First-principles data

Task: estimate the r2SCAN, harmonic result for ThGeO4 (I41/amd) (element: Th).
Answer: ratio of upper to lower edge energy of the lowest-energy phonon gap with the r2SCAN meta-GGA (taken as 1 if gapless) 1.3, zero-point energy (r2SCAN) 66.4 meV/atom, r2SCAN phonon entropy Sph(298 K) 124.8 J/(mol K), r2SCAN Th-projected mean phonon frequency ⟨ω⟩ 131 cm-1, thorium mean force constant ⟨F⟩ calculated with r2SCAN 302 N/m and single-axis r.m.s. atomic displacement √⟨u²⟩ of Th at T = 0 K (r2SCAN meta-GGA) 0.0265 angstrom

Experimentally, AlN (P63mc) has a standard entropy of 20.2 J/(mol K) (298.15 K, evaluated compilation).
Task: estimate the r2SCAN, harmonic result for AlN.
Answer: ratio of upper to lower edge energy of the lowest-energy phonon gap with the r2SCAN meta-GGA (taken as 1 if gapless) 1.07, zero-point energy (r2SCAN) 98.9 meV/atom and r2SCAN phonon entropy Sph(298 K) 19.8 J/(mol K)

Q: What does r2SCAN+rVV10, harmonic give for tetragonal SrPbF4 (P4/mmm, tetragonal)?
A: The ratio of upper to lower edge energy of the lowest-energy phonon gap with the r2SCAN meta-GGA (taken as 1 if gapless) is 1, the zero-point energy (r2SCAN) is 35.3 meV/atom, the r2SCAN phonon entropy Sph(298 K) is 187.2 J/(mol K) and the r2SCAN harmonic phonon heat capacity at 298 K is 138.0 J/(mol K).

Task: estimate the r2SCAN, harmonic result for tetragonal SrCaPd2H4 (P4/mmm, tetragonal).
Answer: ratio of upper to lower edge energy of the lowest-energy phonon gap with the r2SCAN meta-GGA (taken as 1 if gapless) 2.11, zero-point energy (r2SCAN) 86.5 meV/atom, r2SCAN phonon entropy Sph(298 K) 173.6 J/(mol K) and r2SCAN harmonic phonon heat capacity at 298 K 130.4 J/(mol K)

Task: estimate the r2SCAN, harmonic result for tetragonal Zr2Cu.
Answer: ratio of upper to lower edge energy of the lowest-energy phonon gap with the r2SCAN meta-GGA (taken as 1 if gapless) 1, zero-point energy (r2SCAN) 25.1 meV/atom and r2SCAN phonon entropy Sph(298 K) 114.6 J/(mol K)

Task: estimate the harmonic phonons (r2SCAN, with PBEsol's Born charges) result for monoclinic Cu2CdB2O6 (P21/c, monoclinic).
Answer: ratio of upper to lower edge energy of the lowest-energy phonon gap with the r2SCAN meta-GGA (taken as 1 if gapless) 1.03, highest phonon frequency calculated with r2SCAN 1527 cm-1, r2SCAN-calculated lowest optical vibrational frequency at Γ (minus sign for imaginary modes) 37 cm-1 and r2SCAN harmonic phonon heat capacity at 298 K 184 J/(mol K)

Q: What does r2SCAN, harmonic give for rhombohedral NaCa3SbO6 (R-3c, rhombohedral) (element: Sb)?
A: The ratio of upper to lower edge energy of the lowest-energy phonon gap with the r2SCAN meta-GGA (taken as 1 if gapless) is 1.06, the zero-point energy (r2SCAN) is 59.9 meV/atom, the r2SCAN phonon entropy Sph(298 K) is 222 J/(mol K), the r2SCAN Sb-projected mean phonon frequency ⟨ω⟩ is 249 cm-1, the antimony mean force constant ⟨F⟩ calculated with r2SCAN is 633 N/m and the single-axis r.m.s. atomic displacement √⟨u²⟩ of Sb at T = 0 K (r2SCAN meta-GGA) is 0.0287 angstrom.

Task: estimate the r2SCAN, harmonic result for monoclinic La2Be2O5 (C2/c, monoclinic).
Answer: ratio of upper to lower edge energy of the lowest-energy phonon gap with the r2SCAN meta-GGA (taken as 1 if gapless) 1, zero-point energy (r2SCAN) 75.8 meV/atom and r2SCAN phonon entropy Sph(298 K) 164.7 J/(mol K)

Task: estimate the r2SCAN+D4, harmonic result for rhombohedral CuNbBr6 (R-3, rhombohedral).
Answer: ratio of upper to lower edge energy of the lowest-energy phonon gap with the r2SCAN meta-GGA (taken as 1 if gapless) 1.09, zero-point energy (r2SCAN) 21.3 meV/atom and r2SCAN phonon entropy Sph(298 K) 351.2 J/(mol K)

Q: What does r2SCAN, harmonic give for SrGaGeH (P3m1)?
A: The ratio of upper to lower edge energy of the lowest-energy phonon gap with the r2SCAN meta-GGA (taken as 1 if gapless) is 3.25, the highest phonon frequency calculated with r2SCAN is 1310 cm-1, the r2SCAN frequency of the lowest optical mode at Γ (imaginary modes shown as negative) is 116 cm-1, the r2SCAN harmonic phonon heat capacity at 298 K is 76.8 J/(mol K), the r2SCAN Sr-projected mean phonon frequency ⟨ω⟩ is 109 cm-1 and the single-axis r.m.s. atomic displacement √⟨u²⟩ of Sr at T = 298 K (r2SCAN meta-GGA) is 0.100 angstrom.

Q: What does r2SCAN, harmonic give for K2Pb2Ge2O9 (Cmcm)?
A: The ratio of upper to lower edge energy of the lowest-energy phonon gap with the r2SCAN meta-GGA (taken as 1 if gapless) is 1.2, the zero-point energy (r2SCAN) is 60.1 meV/atom and the r2SCAN phonon entropy Sph(298 K) is 372 J/(mol K).

Q: What does r2SCAN+rVV10, harmonic give for monoclinic Ba(OH)2·H2O (Pm, monoclinic)?
A: The ratio of upper to lower edge energy of the lowest-energy phonon gap with the r2SCAN meta-GGA (taken as 1 if gapless) is 1.04, the zero-point energy (r2SCAN) is 177.2 meV/atom, the r2SCAN phonon entropy Sph(298 K) is 137.6 J/(mol K) and the r2SCAN harmonic phonon heat capacity at 298 K is 113.6 J/(mol K).